First-principles data

Ga1 In8 Sn6 (R-3, #148)
functional: r2SCAN
volume per atom: 28 Å^3/atom

ordered Hf2.5Ti1.5Cr3 (Pm, #6)
functional: PBEsol
volume per atom: 16 Å^3/atom

La3 P1 Te2 (P-3m1, #164)
functional: r²SCAN+rVV10
volume per atom: 32 Å^3/atom

Co4 Hf1 V1 (F-43m, #216)
functional: r2SCAN
volume per atom: 13 Å^3/atom

YCu2Ga2 (I4/mmm)
functional: WC
volume per atom: 17 Å^3/atom

Au2 Ba3 Rh1 (Pnma, #62)
functional: r2SCAN
volume per atom: 32 Å^3/atom

Ca1 Cu1 I2 O1 (C2/m, #12), non-spin-polarized
functional: r²SCAN+rVV10
volume per atom: 25 Å^3/atom

K1 Na2 Sc2 Se6 Ti1 (P-1, #2)
functional: r2SCAN
volume per atom: 23 Å^3/atom

Cu1 Se2 Y1 (C2/m, #12)
functional: PBEsol
volume per atom: 22 Å^3/atom

Sc4InGa2N7 (R-3m), at 4.5 GPa
functional: MACE-MPA-0 (machine-learned potential)
volume per atom: 11 Å^3/atom

RhGe (Pnma)
functional: LDA
volume per atom: 15 Å^3/atom
expt.: volume = 15.01 Å³/atom (diffraction)

Ag2 Cu1 Zn3 (P4/mmm, #123)
functional: r2SCAN
volume per atom: 15 Å^3/atom

Fe1 S4 Zn3 (I-42m, #121)
functional: PBEsol
volume per atom: 19 Å^3/atom

ordered Si0.5Sn0.5 (P-6m2, #187), +1.6% biaxial strain parallel to (0001)
functional: GFN1-xTB (tight binding)
volume per atom: 28 Å^3/atom

P15 Rb1 (P-1, #2)
functional: r²SCAN+rVV10
volume per atom: 24 Å^3/atom

AcNp2F11 (Ibam)
functional: r²SCAN+U
volume per atom: 19 Å^3/atom

C10H8N3O6V (C2, #5)
functional: PET-MAD-S 1.6+D3(BJ) (machine-learned potential)
volume per atom: 10 Å^3/atom
expt.: volume = 10.31 Å³/atom (293 K, diffraction)

Mn1 P2 Pd7 (I4/mmm, #139)
functional: r2SCAN
volume per atom: 15 Å^3/atom

Bi2 Na3 Se6 U1 (C2/m, #12)
functional: r²SCAN+rVV10
volume per atom: 27 Å^3/atom

Au4 La1 Sn4 Sr1 (P4mm, #99), 1/1 SL
functional: PBEsol
volume per atom: 24 Å^3/atom

Ca2GaTaO6 (I4/m)
functional: PBEsol
volume per atom: 12 Å^3/atom

NiZn5 (Amm2)
functional: r2SCAN
volume per atom: 13 Å^3/atom

La3 Mg2 Sn1 (Cmmm, #65), +2.4% [010] uniaxial strain
functional: BEEF-vdW
volume per atom: 31 Å^3/atom

Ca1 Cu2 Si1 (Cmcm, #63)
functional: r2SCAN
volume per atom: 18 Å^3/atom